First-principles data

## Li3CoGa3O8 [R-3m]
r2SCAN+U results
shortest Co–O distance: 1.89 angstrom
shortest Ga–O distance: 1.98 angstrom
shortest Li–O distance: 2.13 angstrom

## TaO2 (tantalum dioxide) [I4_1/amd]
DFT-r2SCAN results
volume: 11.7 Å^3/atom
expt.: TaO2 (I41/a): volume = 11.31 Å³/atom (diffraction)

## Y(CN2)F [P21/m], O on F's site
r2SCAN with HSE06 band edges results
remark: further charges may be stable
zero-phonon line (ZPL) for electron capture at q = 0: 3.56 eV
reorganization energy for electron capture by the q = 0 defect: 1.06 eV
average phonon energy ⟨ħω⟩ for electron trapping at a defect of charge 0: 53 meV
HR factor S, lower limit (e⁻ capture, charge state 0): 20.1
configuration-coordinate crossing-point barrier for electron capture by the 0 charge state: 1.47 eV
PL peak position for radiative electron capture by the 0 charge state: 2.50 eV

## CsRbTiSe2S [C2/m]
r2SCAN+rVV10 results
conduction-band effective mass: 4.10 m_0

## BaAlGeH [P3m1], at a temperature of 300 K
DFT-r2SCAN results
cutoff frequency for 50% of the phonon heat transport: 64 cm^-1
cutoff frequency for 90% of the phonon heat transport: 127 cm^-1

## ZrSnS3 [Pnma]
DFT (LDA) results
remark: without LO-TO splitting
highest phonon wavenumber at q = 0 (without LO–TO splitting): 336 cm^-1
expt.: highest zone-centre phonon = 331.5 cm⁻¹ (single crystal, 5 K, Raman)

## zincblende beryllium oxide
DD-r2SCANH results
calculated band-gap energy: 10.79 eV
expt.: BeO (wurtzite, P63mc): band gap = 10.59 eV

## InGeSb [P2_13]
HISS results
volume: 26.7 Å^3/atom